Compound, Symmetry, Case, measured, Functional, Remark, Theoretical band gap E_g [eV]
orthorhombic distrontium germanide, -, -, -, GW (G0W0 from r2SCAN), -, 0.95
NbMoSe3Te, "P3m1, No. 156", "(0001) plane strained biaxially by -3%, remaining dimensions unchanged", -, HISS+SOC, -, 0.00
PtPdCo3, "Imm2, No. 44", -, -, HSE12, -, 0.00
Ca3NdO4, "R-3m, No. 166", -, -, r2SCAN meta-GGA, 4f levels left out, 0.00
Sc3CoGa3Ge2, "P-62m, No. 189", -, -, HSE06 hybrid DFT, -, 0.00
SnGeO, "R-3m, No. 166", -, -, r2SCAN+rVV10, -, 0.00
BaRh2Ge2, P21/c, -, -, HSE06 hybrid DFT, -, 0.00
BaHfAs2, R-3m, -, -, HSE06 hybrid DFT, -, 0.00
selenium monosulfide, "P1, No. 1", "(001) plane strained biaxially by +3%, remaining dimensions unchanged", -, HSE06+D3, -, 2.83
NaCoBr3, "Ama2, No. 40", -, -, HSE06 hybrid DFT, -, 4.01
Zr4C2AsSe, "P-6m2, No. 187", using the Ti4C2AsSe cell parameters, -, DFT (PBEsol), -, 0.00
ZnMnF4, Pnc2, -, -, HSE06 hybrid DFT, -, 4.55
Ti4AuZn3, "P4/mmm, No. 123", -, -, HISS+SOC, -, 0.00
LaYGa2Al2, P-3m1, -, -, r2SCAN meta-GGA, -, 0.00
C15H16AlN3O, "P-1, No. 2", -, -, HSE06 hybrid DFT, -, 3.02
silicon ditelluride, "I-43m, No. 217", -, -, HSE06 hybrid DFT, -, 2.21
SrNbF6, "R-3m, No. 166", -, -, HSE06 hybrid DFT, -, 2.27
Zn2Ge2Bi3As, "C2, No. 5", using the Zn2Sn2Bi3As cell parameters, -, LAK, -, 0.00
bismuth niobate, "P2/c, No. 13", -, BiNbO4 (phase not stated): band gap 2.6 eV, DFT-LDA, -, 2.16
HfTi2Se, -, "thin film exposing the (110) face, slab thickness of about 10 Å, indexed in the ordered cell, Ti atoms nearest the surface replaced with Mn", -, HSE06 hybrid DFT, doubtful, 0.00
Ra2MnNpO6, "Fm-3m, No. 225", -, -, HSE06 hybrid DFT, -, 2.63
FeSb4, "C2221, No. 20", -, -, HSE06 hybrid DFT, -, 0.84
Mn3AlC2, P63/mmc, -, -, r2SCAN meta-GGA, -, 0.00
α-vanadium(V) oxide, "Pmmn, No. 59", [001]–[010] shear strain: +4.5%, "unstrained V2O5 (Pmmn): optical gap 2.31 eV (powder, diffuse reflectance)", DFT (PBEsol), -, 1.76